DFT results

Pd2ZnAl3 [P4/mmm] | r²SCAN | real relative permittivity (n² − k²) at 633 nm: -7.7 | ε2 at 633 nm: 24
HgFr4P2 [R-3m, no. 166] | PBEsol | hole effective mass mh* harmonically averaged over directions: 0.820 m_e | Voigt–Reuss–Hill shear modulus: 6.45 GPa | VRH Young's modulus: 16.81 GPa | C11: 23.95 GPa | C12: 10.10 GPa
AgMgScY [P4mm, no. 99] | r²SCAN | shortest Sc–Ag bond length: 2.96 Å | shortest Sc–Mg bond length: 3.10 Å | shortest Y–Ag bond length: 3.17 Å
AlTa2TiC2 [P63/mmc, no. 194] | r²SCAN | real relative permittivity (n² − k²) at 633 nm: 8.0 | ε2 at 633 nm: 24
Ga4Co4Sr3 [I-43m, no. 217] | r²SCAN | shortest Co–Ga bond length: 2.44 Å | shortest Sr–Ga bond length: 3.13 Å
URb2S4 [I4/mmm, no. 139] | HSE06 | computed band gap: 1.4 eV
WGaAcO6 [P312, no. 149] | HSE06 | computed band gap: 4.1 eV
LaSc2InN [P4/mmm] | r²SCAN | cell volume per atom: 21 Å³/atom
AlCs3Ge2O7 [C2/c, no. 15] | HSE06 | computed band gap: 5.3 eV
SrAl2S4 [Fddd], Si on Al's site, site 32h at 0.12 0.26 0.75, in the growth that favours it most | r2SCAN with HSE06 band edges (remark: further charges may be stable) | energy of formation for net charge +1 with the electron chemical potential at the VBM: -2.07 eV | energy of formation for net charge 0 with the electron chemical potential at the VBM: 1.67 eV | energy of formation for net charge -1 with the electron chemical potential at the VBM: 4.99 eV | energy of formation for net charge -2 with the electron chemical potential at the VBM: 9.79 eV | energy of formation for net charge -3 with the electron chemical potential at the VBM: 14.50 eV
Cu4Tb3Si4 [Immm, no. 71] | r²SCAN | plasma frequency: 3.2 eV | root-mean-square Fermi velocity: 0.57 ×10⁶ m/s | logarithmic average phonon frequency ω_log: 18 meV | λ-weighted rms phonon frequency √⟨ω²⟩: 24 meV | λ⟨ω²⟩: 99 meV² | phonon energy at which the cumulative electron-phonon coupling λ(ω) reaches half its total: 16 meV
Heusler AlNi2Ta(1 1 0) surface, 12.6 Å thick layer | r2SCAN+rVV10 | electronic density of states near the Fermi level (within about 0.2 eV): 0.599 states/eV per atom
TaLuSe4 [P2/c, no. 13] | rSCAN | electron effective mass m*: 1.22 m_e
a-HfSiNO (atomic ratio Hf:Si:N:O = 18.2:18.2:18.2:45.5), point defect S_O, site-averaged | HSE06 (remark: this method missed its lab check in oxides; a learned potential made the glass) | vertical CTL (+1 → 0) vs. VBM: 2.04 eV | vertical transition level (+1 → 0), depth below the conduction band minimum: 2.30 eV
Hf3YN4(2 0 1) surface [Cmmm, no. 65] | r²SCAN | surface energy: 1.5 J/m^2
GaMn3Li2O8 [C2/m, no. 12] | r2SCAN+U | electron effective mass m*: 1.90 m_e
Sn2TaSc3 [P-3m1, no. 164] | WC | electronic density of states near the Fermi level (within about 0.2 eV): 1.000 states/eV per atom
SnSc5S4 [I4/m, no. 87] | r²SCAN | worst-axis ρ0λ: 18.2 ×10⁻¹⁶ Ω m²
Cu2SrO3 [Cmmm, no. 65], ε_[001] = +1.5%, uniaxial | PBEsol+DMFT | max. long-lived d moment (PM state): 0.795 μ_B | highest instantaneous on-site magnetic moment of the d electrons: 0.921 μ_B
a-HfAlON (24.1 at.% Hf, 16 at.% Al, 35.3 at.% O and 24.6 at.% N) | r2SCAN+rVV10 (remark: a learned potential made the glass) | high-frequency dielectric constant ε∞: 4.86 | static dielectric constant: 18.4
LaCa2GeN [P4/mmm, no. 123] | r²SCAN | real relative permittivity (n² − k²) at 633 nm: 10 | ε2 at 633 nm: 8.3
α-BeBr2(1 2 0) surface, terminated by Br over Be2Br2, from the bulk band edges | HSE06 | surface ionization potential (IP): 7.8 eV
Ga4Zn2Ag5 [C2/m, no. 12] | r²SCAN | intensity reflection coefficient at 450 nm: 76 % | intensity reflection coefficient at 550 nm: 74 % | intensity reflection coefficient at 633 nm: 73 % | intensity reflection coefficient at 650 nm: 72 %
GaCrS3 [C2/c] | r2SCAN shifted to the HSE06 gap | 589 nm refractive index along an indicatrix axis inclined at 21° to a: 3.11 | n(589 nm) at 18° from c: 3.15 | n (λ = 589 nm, E at 16° to b): 3.18
Bi12Ir4Sr [Im-3, no. 204] | r2SCAN+rVV10 | EFG Vzz (Sr): 0.00 ×10²¹ V/m² | EFG Vzz (Bi): -29.9 ×10²¹ V/m² | EFG asymmetry parameter η at the Bi site: 0.33 | Bi quadrupolar coupling magnitude: 305 MHz | max. NQR freq. (Bi): 50.3 MHz
GaZn2NaO4 [I-42m, no. 121], +1% equibiaxial strain in (110) | PBEsol+U | computed direct gap Eg,dir: 2.186 eV
ordered SrTe0.5Se0.5 [R3m, no. 160] | r2SCAN+rVV10 | formation enthalpy: -2.1 eV/atom
sulvanite-type VCu3Se4, absolute temperature 300 K | r²SCAN | lattice contribution to the thermal conductivity: 7.1 W/(m·K) | monoisotopic lattice thermal conductivity: 7.2 W/(m·K) | lattice contribution to the thermal conductivity with 100 nm grains: 3.4 W/(m·K) | lattice thermal diffusivity αL: 4.0 mm²/s | volumetric heat capacity at constant volume: 1.78 MJ/(m³ K) | heat-capacity-weighted relative anharmonic linewidth (% of phonon frequency): 1.3; vs observed: thermal conductivity = 4.27 W/(m K) (295 K, laser flash)
C15H18ClNO [P21, no. 4] | r2SCAN+rVV10 | average net Bader charge per C atom: 0.13 e | average net Bader charge per H atom: 0.04 e | average net Bader charge per O atom: -1.24 e | average net Bader charge per N atom: -1.28 e | average net Bader charge per Cl atom: -0.29 e
BiO2 [P6/mmm, no. 191] | r²SCAN | formation enthalpy: -0.7 eV/atom
Zn6SSe2Te3 [Pmm2] | PBEsol | hole effective mass mh* harmonically averaged over directions: 0.210 m_e | Voigt–Reuss–Hill shear modulus: 26.64 GPa | VRH Young's modulus: 69.33 GPa | Poisson's ratio (Voigt–Reuss–Hill average): 0.301 | polycrystalline longitudinal sound velocity: 4.143 km/s
AgPd2W [P4/mmm, no. 123] | PET-MAD-S 1.6 (machine-learned potential) | wavenumber of the lowest-lying optical phonon at the Brillouin zone centre (negative if imaginary): 89.67 cm^-1